First-principles data

Formula	Space group	System	experiment	Theory	Remark	Result
Hf4Si3GeS4	I-42m, No. 121	-	-	PET-OMAD-S (machine-learned potential)	-	directionally averaged linear coefficient of thermal expansion (CTE) at 300 K 7.633 ×10⁻⁶ K⁻¹; average Grüneisen parameter at 300 K 1.387; constant-pressure heat capacity at 300 K 270.7 J/(mol K); third-law entropy at 298.15 K 322.3 J/(mol K)
Pd	Fm-3m	-	linear thermal expansion coefficient 11.1 10⁻⁶/K (mean coefficient), Grüneisen parameter 2.26, heat capacity 26 J/(mol K) (300 K), standard entropy 37.82 J/(mol K) (298 K)	DFT-PBEsol	-	directionally averaged linear coefficient of thermal expansion (CTE) at 300 K 10.30 ×10⁻⁶ K⁻¹; average Grüneisen parameter at 300 K 2.210; constant-pressure heat capacity at 300 K 25.60 J/(mol K); third-law entropy at 298.15 K 35.88 J/(mol K)
NaCl-type KH	-	-	linear thermal expansion coefficient 31.9 10⁻⁶/K (295 to 543 K, in situ synchrotron powder XRD), heat capacity 37.91 J/(mol K)	DFT-PBEsol	doubtful	directionally averaged linear coefficient of thermal expansion (CTE) at 300 K 36.29 ×10⁻⁶ K⁻¹; average Grüneisen parameter at 300 K 1.134; constant-pressure heat capacity at 300 K 39.18 J/(mol K); third-law entropy at 298.15 K 50.34 J/(mol K)
Os2RuTi3	P-3m1, No. 164	-	-	DFT-PBEsol	-	directionally averaged linear coefficient of thermal expansion (CTE) at 300 K 5.798 ×10⁻⁶ K⁻¹; average Grüneisen parameter at 300 K 1.694; constant-pressure heat capacity at 300 K 138.12 J/(mol K); third-law entropy at 298.15 K 162.12 J/(mol K)
Pb2Ni3S2	R-3m, No. 166	-	-	DFT-PBEsol	doubtful: differences from other cells or methods may come from unequal k-meshes, smearings or other settings	directionally averaged linear coefficient of thermal expansion (CTE) at 300 K 16.79 ×10⁻⁶ K⁻¹; basal-plane linear expansion coefficient α⊥ at 300 K 12.69 ×10⁻⁶ K⁻¹; CTE ∥ c at 300 K 25.00 ×10⁻⁶ K⁻¹; average Grüneisen parameter at 300 K 1.654; constant-pressure heat capacity at 300 K 166.25 J/(mol K); third-law entropy at 298.15 K 256.20 J/(mol K)
rock-salt BaO	Fm-3m, No. 225	under 6 GPa pressure	BaO (Fm-3m) at ambient pressure: linear thermal expansion coefficient 17.8 10⁻⁶/K (mean), Grüneisen parameter 1.56, heat capacity 47.3 J/(mol K) (298.15 K), standard entropy 70.2 J/(mol K) (298 K)	PET-OMAD-S (machine-learned potential)	-	directionally averaged linear coefficient of thermal expansion (CTE) at 300 K 8.581 ×10⁻⁶ K⁻¹; average Grüneisen parameter at 300 K 1.275; constant-pressure heat capacity at 300 K 47.00 J/(mol K); third-law entropy at 298.15 K 69.42 J/(mol K)
zinc-blende ZnSe	F-43m, No. 216	-	linear thermal expansion coefficient 7.1 10⁻⁶/K (300 K), Grüneisen parameter 0 (zincblende, low-temperature limit, from thermal expansion), heat capacity 49 J/(mol K) (polycrystal, CVD), standard entropy 16.8 cal/(mol K) (298 K)	DFT (LDA)	-	directionally averaged linear coefficient of thermal expansion (CTE) at 300 K 6.510 ×10⁻⁶ K⁻¹; average Grüneisen parameter at 300 K 0.776; constant-pressure heat capacity at 300 K 47.32 J/(mol K); third-law entropy at 298.15 K 70.88 J/(mol K)
W3Mo	Fm-3m, No. 225	-	-	DFT-PBEsol	-	directionally averaged linear coefficient of thermal expansion (CTE) at 300 K 4.567 ×10⁻⁶ K⁻¹; average Grüneisen parameter at 300 K 1.704; constant-pressure heat capacity at 300 K 96.12 J/(mol K); third-law entropy at 298.15 K 127.16 J/(mol K)
HfSiS	P4/nmm, No. 129	-	-	DFT-PBEsol	-	directionally averaged linear coefficient of thermal expansion (CTE) at 300 K 7.755 ×10⁻⁶ K⁻¹; average Grüneisen parameter at 300 K 1.526; constant-pressure heat capacity at 300 K 66.57 J/(mol K); third-law entropy at 298.15 K 74.58 J/(mol K)
hcp Na	-	-	Na (Im-3m): linear thermal expansion coefficient 71 10⁻⁶/K, linear thermal expansion coefficient 69 10⁻⁶/K (293 K), Grüneisen parameter 1.25 (293 K, from expansion), heat capacity 28.3 J/(mol K) (298 K), standard entropy 12.2 cal/(mol K) (298 K, heat capacity integration); Na (phase not stated): linear thermal expansion coefficient 71 10⁻⁶/K (mean value, solid below melting point)	DFT-PBEsol	doubtful	directionally averaged linear coefficient of thermal expansion (CTE) at 300 K 55.10 ×10⁻⁶ K⁻¹; basal-plane linear expansion coefficient α⊥ at 300 K 42.40 ×10⁻⁶ K⁻¹; CTE ∥ c at 300 K 80.52 ×10⁻⁶ K⁻¹; average Grüneisen parameter at 300 K 1.124; constant-pressure heat capacity at 300 K 26.25 J/(mol K); third-law entropy at 298.15 K 48.19 J/(mol K)
zircon-type ScPO4	-	-	linear thermal expansion coefficient 5.5 10⁻⁶/K (zircon, 293 to 1473 K, average over axes, high-temperature XRD), linear thermal expansion coefficient 8.4 10⁻⁶/K (zircon, along c, 293 to 1473 K, high-temperature XRD), heat capacity 93.05 J/(mol K) (298 K)	PET-OMAD-S (machine-learned potential)	-	directionally averaged linear coefficient of thermal expansion (CTE) at 300 K 5.139 ×10⁻⁶ K⁻¹; basal-plane linear expansion coefficient α⊥ at 300 K 4.429 ×10⁻⁶ K⁻¹; CTE ∥ c at 300 K 6.560 ×10⁻⁶ K⁻¹; average Grüneisen parameter at 300 K 0.896; constant-pressure heat capacity at 300 K 99.00 J/(mol K); third-law entropy at 298.15 K 84.78 J/(mol K)
Al3Rh2Ru	P-3m1, No. 164	-	-	PET-OMAD-S (machine-learned potential)	-	directionally averaged linear coefficient of thermal expansion (CTE) at 300 K 8.706 ×10⁻⁶ K⁻¹; average Grüneisen parameter at 300 K 1.812; constant-pressure heat capacity at 300 K 134.94 J/(mol K); third-law entropy at 298.15 K 148.92 J/(mol K)